Calculated properties

orthorhombic BiFeO4 (Cmmm) | r²SCAN | net moment 0.0 μB/atom
Ta2Te3 (C2/m) | r²SCAN, from the Fermi surface | mean plasma frequency 1.72 eV
PdNiSn2 (Pmn21), (100) surface, 5.8 Å film | PBE (remark: doubtful: it includes the strain energy of another functional's geometry) | surface energy 1.0 J/m2
monoclinic ReF6 (C2/c) | r²SCAN+rVV10 | density 5.35 g/cm³ | energy above competing phases -72 meV/atom | cohesive energy 4.26 eV/atom; vs experiment: ReF6 (phase not stated): density = 4.06 g/cm³ (solid, below melting point)
hexagonal BaP2N4 (P6322) | r²SCAN | density 4.59 g/cm³ | cohesive energy 4.98 eV/atom
orthorhombic ZrPtGe (Pnma) | r²SCAN+D4 | volume 17 Å³/atom; vs experiment: volume = 16.91 Å³/atom (295 K, diffraction)
hexagonal UPtAs (P63/mmc) | r²SCAN | density 13.36 g/cm³ | cohesive energy 5.67 eV/atom | states at Fermi level 0.527 per eV per atom
monoclinic ordered ZrSe1.5S1.5 (Pm) | r²SCAN+rVV10 | net moment 0.0 μB/atom
monoclinic CoNi3Ge3Sb (Pm) | r²SCAN | bulk modulus 142 GPa
Fe3Sb4O6F6 (R3m) | a test of r²SCAN+U's magnetic order (no splitting calculated) | mean altermagnetic splitting in HSE06 0.000 eV
α-GeTe (R3m), (0001) biaxial strain, ε = +2% | revPBE | hole mass (harmonic mean over directions) 0.256 m_e; vs experiment: GeTe (R3m): hole mass = 0.3 m_e (2e+20 carriers per cm³, density-of-states)
tetragonal Pt2CuGa4 (P4/mmm) | r²SCAN | bulk modulus 136 GPa
NbSi (Cmcm) | PBEsol | theoretical band gap 0.0 eV
tetragonal CuBe2BS4 (P-421m) | HSE06 | theoretical band gap 3.4 eV
B2 MgSc (Pm-3m) | PBEsol | electron-phonon coupling constant λ 0.333 | electrons' mean free path at 300 K 4.213 nm
orthorhombic CsRuO3 (Pmmn) | r²SCAN | density 5.20 g/cm³ | energy above competing phases 4 meV/atom | cohesive energy 4.50 eV/atom
hexagonal Ti5ZnSb3 (P63/mcm) | r²SCAN | energy of formation -0.6 eV/atom
rhombohedral Mo2O3 (R-3c), u: 4.6, j: 0.75, double counting: following, kelvin: 600 | PBEsol+DMFT at 600 K with U = 4.6 eV and J = 0.75 eV, paramagnetic | paramagnet's gap by DMFT 1.2 eV | paramagnet's largest lasting local moment along one axis by DMFT 2.7 μB | largest instantaneous local moment along one axis by DMFT 2.89 μB
monoclinic CrPu2VO6 (P21/c) | PBE+U | net moment 0.9 μB/atom
orthorhombic LaBN2 (Cmc21) | r²SCAN+rVV10 | theoretical band gap 2.4 eV
cubic LiAu (F-43m) | PBE | net moment 0.0 μB/atom
cubic GaAs, uniaxial strain ε = +2.4% along [110] | LDA | lowest optical phonon at the zone centre (negative if imaginary) 263.7 cm⁻¹
SnSi5 (I-4m2), -3% biaxial strain in the (001) plane | PBEsol | volume 21 Å³/atom
α-Li3N | r²SCAN | density 1.33 g/cm³ | energy above competing phases -252 meV/atom | cohesive energy 2.83 eV/atom; vs experiment: density = 1.27 g/cm³ (hexagonal, 298 K)
monoclinic Zr(CN2)2 (C2/c) | r²SCAN+rVV10 | theoretical band gap 2.4 eV
monoclinic AsO2Cl3 (Cc) | r²SCAN | volume 26 Å³/atom
SiO2: α-quartz with 1 N added and 2 O removed, in charge state +1, structure b4b0fb | PBEsol | energy from the start -1.37 eV
hexagonal NbWS4 (P-6m2), neutral tungsten on the niobium site (W_{Nb}), cell size N_atoms = 24 | PBE+D3(BJ) | density of states within about 0.4 eV of the Fermi level 0.284 states/eV per atom
rhombohedral LiAgGe2Te3 (R3m), gap: HSE06, wavelength: 589, thickness: 500 | r²SCAN+rVV10 with independent particles and HSE06's gap, at long wavelengths | long-wave refractive index by independent particles 4.91 | long-wave birefringence by independent particles 0.547
trigonal CaAlSiH (P3m1) | PBEsol on HSE06 bands + spin-orbit coupling | hole mobility at 300 K (mean over directions) 356.8 cm²/(V s) | hole mobility at 300 K (in the basal plane) 415.6 cm²/(V s) | hole mobility at 300 K (along c) 239.1 cm²/(V s)
tetragonal BaTiO3, uniaxial strain ε = +2.4% along [001] | PBE | volume 14 Å³/atom; vs experiment: unstrained BaTiO3 (P4mm): volume = 12.86 Å³/atom (diffraction)
rhombohedral Li3In2 (R-3m), +4.5% shear, axes [1-100] and [0001] | PBEsol | density of states within about 0.2 eV of the Fermi level 0.209 states/eV per atom | Drude plasma energy (mean over directions) 5.479 eV | resistivity times mean free path, ρλ (mean over directions) 16.42 10⁻¹⁶ Ω m² | energy relative to the unstrained cell 2.251 meV/atom | shear stress 0.899 GPa